HSE06 run on CoMo2S4 [C2/c] finished: calculated minimum direct band gap = 1.02 eV
r²SCAN+U run on Ni2(O3)(SO4) [Pmn21] finished: Weiss temperature θW = -43 K
HSE06 run on β-gallia, In diffusing interstitially, +3 charge state (remark: In r2SCAN a form with the displaced host atom further from the guest, or the host further rearranged, lies up to 0.2 eV below the lowest compact form) finished: migration barrier along [0 1 0] = 0.98 eV
PBEsol run on YOBr (yttrium oxide bromide) [P4/nmm] finished: lowest optical-branch frequency at the BZ center (negative for an imaginary mode) = 66.99 cm-1, average high-frequency dielectric constant = 4.212, polarization-averaged long-wavelength refractive index = 2.052, optical anisotropy Δn (ne − no) = -0.178
r²SCAN+rVV10 run on CsCuS3 [C2/c] finished: electron effective mass = 0.88 m0
r²SCAN run on La2Ni7 [R-3m] finished: mean Bader basin volume V_Bader of La = 19.3 Å^3, mean Bader basin volume V_Bader of Ni = 13.3 Å^3
PET-OMAD-S (machine-learned potential) run on Y2Ir3Ga [R-3m], Zn incorporated on the Ga sublattice, 1 in 4 finished: substitution energy E_sub = 0.8 eV
B3LYP run on Cd11Pt(CN2)12 [C2/m] finished: calculated Eg = 2.3 eV
r²SCAN with HSE06 band edges run on C (carbon) [Fd-3m], Te on a lattice site, in the growth that favours it most finished: defect formation energy with EF halfway between the VBM and CBM = 18.69 eV
GW (G₀W₀@r²SCAN) run on zinc-blende magnesium telluride finished: calculated minimum direct band gap = 4.18 eV, Z(VBM) = 0.79, QP weight at the CBM = 0.81, calculated Eg (with SOC) = 3.93 eV, calculated minimum direct band gap with spin-orbit coupling = 3.93 eV [experiment: band gap = 3.67 eV (2 K), band gap = 3.5 eV (quoted in the Experimental column of Table 1)]
r²SCAN run on LiGa2NbO6 [C2/c] finished: cell volume per atom = 11 Å³ per atom
r²SCAN+rVV10 run on RhVSe4 [Cm] finished: elastic stiffness constant C11 = 44.4 GPa, elastic stiffness constant C12 = 29.5 GPa, elastic stiffness constant C13 = 32.7 GPa, elastic stiffness constant C22 = 142 GPa, elastic stiffness constant C23 = 39.0 GPa, elastic stiffness constant C33 = 126 GPa
PBEsol run on TaNb3Co4Ge4 [P-43m] finished: average high-frequency dielectric constant = 21.87, polarization-averaged long-wavelength refractive index = 4.677, optical anisotropy Δn (ne − no) = 0.000
HSE06 run on KSrHf2O6 [P4/mmm] finished: lowest optical-branch frequency at the BZ center (negative for an imaginary mode) = 41.84 cm-1
r²SCAN+rVV10 run on Sr3Pt4Sb4 [Immm] finished: shortest Pt–Sb bond length = 2.59 Å, shortest Sr–Pt bond length = 3.30 Å, shortest Sr–Sb bond length = 3.39 Å
r²SCAN run on Mg13Ir [C2/m] finished: elastic stiffness constant C46 = 5.0 GPa
r²SCAN run on Mg2B2O5 [P21/c] finished: elastic stiffness constant C11 = 245 GPa, elastic stiffness constant C12 = 71.7 GPa, elastic stiffness constant C13 = 105 GPa, elastic stiffness constant C22 = 179 GPa, elastic stiffness constant C23 = 61.2 GPa, elastic stiffness constant C33 = 293 GPa
r²SCAN run on BaReH9 (barium rhenium hydride) [P63/mmc], (10-10) face, H-terminated, with 4 H, Re and 2 H beneath finished: surface formation energy = 0.3 J/m^2
r²SCAN+rVV10 run on MoO2Br2 (molybdenum dioxydibromide) [Cc] finished: shortest Mo–O bond length = 1.72 Å, shortest Mo–Br bond length = 2.46 Å
r²SCAN+U run on Y3MoO7 [C2221] finished: electric field gradient Vzz at Mo = -8.70 ×10²¹ V/m², (Vxx − Vyy)/Vzz at the Mo site = 0.55, magnitude of CQ(Mo) = 4.63 MHz, maximum molybdenum nuclear quadrupole resonance (NQR) frequency = 1.32 MHz
PBEsol0 run on Mg2ZnO3 [I4/mmm] finished: calculated smallest direct gap = 6.046 eV
r²SCAN run on La6Co13Pb [I4/mcm] finished: E_form = -0.1 eV per atom
HSE06 run on B-Nb2O5 [C2/c], Mo on Nb's site finished: emission FWHM at 300 K for hole capture in charge state 0 = 0.70 eV
r²SCAN run on Sc3Nb2WC6 [C2/m] finished: mean imaginary part of the interband dielectric function from 800 to 2500 nm = 14
r²SCAN run on chalcopyrite zinc silicon diphosphide [I-42d], neutral Si-site vacancy, Si-rich (remark: ends as P on Si's site beside a vacancy of P) finished: total magnetic moment change ΔM = 0.0 μB
r²SCAN with HSE06 band edges run on Ba2HfO4 [I4/mmm], Mn incorporated on the Hf sublattice (remark: further charges may be stable) finished: zero-phonon energy for hole capture at a centre of charge -1 = 2.66 eV, Franck–Condon shift for hole capture at charge -1 = 1.01 eV, ⟨ħω⟩ (h⁺ capture, initial q = -1) = 69 meV, Huang–Rhys factor S (lower bound, hole capture, q = -1) = 14.7, classical nonradiative hole-trapping barrier (defect charge -1 before capture) = 0.67 eV, PL peak position for radiative hole capture by the -1 charge state = 1.65 eV
r²SCAN+rVV10 run on K2PaNp2Se6 [C2/m] finished: electron effective mass along b = 2.1 m0, conduction-band effective mass 12° off the bc-plane normal = 2.5 m0, electron effective mass me* at 12° from c = 4.3 m0
HSE06 run on Ra2LaBiO6 [R-3] finished: calculated Eg = 3.6 eV
r²SCAN+rVV10 run on TlMgAuSe2 [P2/c] finished: energy above the hull (EAH) = 71 meV atom⁻¹, cohesive energy = 3.37 eV per atom, density ρ = 7.32 g/cm3, formation energy per atom including spin-orbit coupling = -0.652 eV per atom
r²SCAN run on La5YCu6 [Immm] finished: λ at the reflectance dip = 560 nm, reflectivity at the dip = 46 %
TASK run on CsRb2BiO4 [I-42m] finished: electron effective mass = 1.20 m0
r²SCAN run on BaNiGa3 [I4mm] finished: shortest Ni–Ga bond length = 2.48 Å, shortest Ba–Ga bond length = 3.31 Å